First-principles data

The (1 0 -1) surface plane of monoclinic FeSi3 (P21/m) (ISPIN = 1) was studied in r2SCAN meta-GGA, where its surface energy equals 1.6 J/m².
Within r²SCAN+rVV10, vacancy-ordered double perovskite Cs2TeI6 is found to have an elastic stiffness constant C11 of 20.7 GPa, an elastic stiffness constant C12 of 10.7 GPa and an elastic stiffness constant C44 of 9.7 GPa.
Within DFT (PBEsol), tetragonal SnMoO4 (I41md) (remark: not the ground state) is found to have a min. optical phonon freq. at Γ (imag. as negative) of 117.7 cm^-1.
tetragonal CuGaRhS4 (P4122) was studied in r2SCAN meta-GGA, where its average Bader volume of Cu equals 13.7 Å3, its average Bader volume of Ga equals 10.2 Å3, its average Bader volume of Rh equals 13.6 Å3 and its average Bader volume of S equals 21.0 Å3.
Within r²SCAN+rVV10, C2H6Zn (P21/c) is found to have a ΔE_hull of 157 meV/atom, a cohesive energy E_c of 3.52 eV atom⁻¹ and a crystallographic density D_x of 1.92 g/cm3.
Within DFT (PBEsol), monoclinic Rh2SbAsSe2 (P21) (remark: doubtful) is found to have an orientationally averaged electronic relative permittivity ε_r,∞ of 22.43 and a long-wavelength index of refraction (isotropic average) of 4.736.
Within DFT (PBEsol), monoclinic Fe2Pd3Ni (C2/m) is found to have a min. optical phonon freq. at Γ (imag. as negative) of 108.9 cm^-1.
Within DFT-LDA, trigonal TiPt2S2Se4 (P-3m1) (under biaxial strain of +2% in the (0001) plane) is found to have a DOS within ~0.2 eV of E_F of 0.369 states/eV per atom.
gamma-CaSO4 (P6422) (at 600 kelvin) was studied in r2SCAN meta-GGA, where its frequency at which the normalised accumulated lattice thermal conductivity reaches 50% equals 59 cm^-1 and its frequency at which the normalised accumulated lattice thermal conductivity reaches 90% equals 193 cm^-1.
Within r²SCAN+rVV10, MnP-type RhSb (ISPIN = 1) is found to have a cell volume per atom of 19 A^3/atom. Experimentally, RhSb (Pnma) has a volume of 18.23 Å³/atom (diffraction).
rhombohedral CoGaV3Se8 (R3m) was studied in r2SCAN meta-GGA, where its ΔE_hull equals 0.0 meV/atom, its cohesive energy E_c equals 4.01 eV atom⁻¹ and its crystallographic density D_x equals 5.68 g/cm3.
Within r²SCAN+U, NdTiO3 (Pnma) is found to have a root-mean-square displacement of Nd along one axis at 0 K of 0.033 angstrom, a root-mean-square displacement of Ti along one axis at 0 K of 0.037 angstrom and a root-mean-square displacement of O along one axis at 0 K of 0.057 angstrom.
trigonal PbB2O3F2 (P31m) (at 300 kelvin) was studied in r2SCAN meta-GGA, where its cubic-to-harmonic force ratio in percent at classical thermal displacements equals 12, its four-phonon scattering as a percentage of all scattering of heat-carrying phonons equals 15 and its coherence contribution to lattice thermal conductivity in percent equals 2.
Within r2SCAN meta-GGA, hexagonal SrRuO3 (P63mc) is found to have a cell volume per atom of 14 A^3/atom. In experiments on SrRuO3 (Pnma), the volume is 12.08 Å³/atom (diffraction).
Within r2SCAN meta-GGA, TiPd8Al2 (Immm) is found to have a cell volume per atom of 15 A^3/atom.
Within r²SCAN+U+rVV10, monoclinic CoZrBr6 (C2/c) is found to have a m_h* (∥ a) of 2.6 m₀, a hole effective mass along the b axis of 3.1 m₀ and a hole eff. mass (c direction) of 17 m₀.
CB electrons in tetragonal ScZrTaO6 (P42nm) was studied in HSE06+SOC, where its Seebeck coefficient α for a doping density of 1e+18/cm³ at 900 K equals -805 μV/K, its Seebeck coefficient α for a doping density of 1e+19/cm³ at 900 K equals -606 μV/K, its Seebeck coefficient α for a doping density of 1e+20/cm³ at 900 K equals -408 μV/K and its Seebeck coefficient α for a doping density of 1e+21/cm³ at 900 K equals -212 μV/K.
P-type transport in trigonal W3MoSe6S2 (P3m1) was studied in HSE06+SOC, where its Seebeck coefficient α for a doping density of 1e+18/cm³ at 600 K equals 552 μV/K, its Seebeck coefficient α for a doping density of 1e+19/cm³ at 600 K equals 357 μV/K, its Seebeck coefficient α for a doping density of 1e+20/cm³ at 600 K equals 171 μV/K and its Seebeck coefficient α for a doping density of 1e+21/cm³ at 600 K equals 55 μV/K.
Within BLYP, tetragonal TaMnCo2 (P4/mmm) (parallel spin configuration) is found to have a computed band gap of 0.0 eV.
Within r2SCAN meta-GGA, tetragonal Fe3Co2Rh (P4/mmm) is found to have a distance between the nearest iron and cobalt atoms of 2.46 angstrom and a distance between the nearest iron and rhodium atoms of 2.58 angstrom.
Within r2SCAN meta-GGA, LaTiPt2Zn (I-4m2) is found to have a reflectance at 450 nm of 44 %, a reflectance at 550 nm of 48 %, a reflectance at 633 nm of 55 % and a reflectance at 650 nm of 54 %.
monoclinic VAu8Al2 (Cm) was studied in r2SCAN meta-GGA, where its plasma energy equals 2.87 eV, its rms band velocity at the Fermi level equals 4.09 ×10⁵ m/s, its ρλ equals 26.9 ×10⁻¹⁶ Ω m², its ω_p,min equals 2.39 eV, its largest intraband plasma frequency equals 3.41 eV and its best-axis ρλ equals 20.1 ×10⁻¹⁶ Ω m².
Within PET-MAD, Reuss's bound at 300 K, on a structure that the potential relaxed and DFT didn't, delafossite CoPdO2 (R-3m) is found to have a bulk modulus B_0 of 214 GPa. Measurements on it find a bulk modulus of 224 GPa (delafossite, 3rd-order Birch-Murnaghan fit, high-pressure XRD).
Within r²SCAN+SOC, monoclinic Ba3SrMg4F16 (Cm) is found to have a valence-band spin splitting of 2 meV and a conduction-band spin splitting of 0.00 meV.
Within r2SCAN meta-GGA, tetragonal HfVPd14 (P4/mmm) is found to have an absolute value of the spin moment μ_S at the V site (SOC included) of 1.63 Bohr magnetons and a total spin moment (SOC included) of 1.78 μB per formula unit.
Within r²SCAN+rVV10, orthorhombic Sr2MgBiP (Cmc21) is found to have an electron occupation of the 6s subshell per bismuth atom of 1.8, a mean energy of the filled bismuth 6s states measured from the valence band edge of -10.14 eV, an electron occupation of the 6p subshell per bismuth atom of 4.9, a mean energy of the filled bismuth 6p states measured from the valence band edge of -1.47 eV, an electron occupation of the 3p subshell per phosphorus atom of 4.9 and a mean energy of the filled phosphorus 3p states measured from the valence band edge of -1.74 eV.
orthorhombic DyErAg2Te4 (Cmm2) was studied in r²SCAN+rVV10 shifted to the HSE06 gap (remark: 4f levels left out), where its computed onset energy in excess of the band gap E_g equals 0.51 eV, its E_onset (direct absorption, α = 10/μm) equals 2.54 eV, its direct-transition absorption coefficient α(589 nm) equals 2.8 per μm and its ideal solar conversion efficiency of a 0.5 micron thick PV cell without phonon-assisted absorption equals 19.4 %.
Within r2SCAN meta-GGA, orthorhombic AgZn2Ga3 (Fddd) is found to have a width of the photon-energy range with hyperbolic dispersion of 0.00 eV and a mean interband ε″ (800–2500 nm) of 45.
Within r2SCAN meta-GGA, tetragonal MnFe2Ni (I4/mmm) (remark: doubtful: it relaxed to a cell whose proportions differ from the given one's by over 8%) is found to have a min. optical phonon freq. at Γ (imag. as negative) of 174.4 cm^-1.
Within r²SCAN+rVV10, tetragonal MnGeOSe (P4/nmm) is found to have an electron effective mass of 0.98 m₀.
monoclinic KLaSiS4 (P21) was studied in r²SCAN+rVV10 (remark: without LO-TO splitting), where its highest-frequency Γ mode without LO–TO splitting equals 565 cm^-1.
Within r²SCAN+U+rVV10 shifted to the HSE06 gap, monoclinic CsNiVBr6 (C2) is found to have a computed onset energy in excess of the band gap E_g of 0.10 eV, an E_onset (direct absorption, α = 10/μm) of 4.37 eV, a direct-transition absorption coefficient α(589 nm) of 0.00 per μm and an ideal solar conversion efficiency of a 0.5 micron thick PV cell without phonon-assisted absorption of 7.5 %.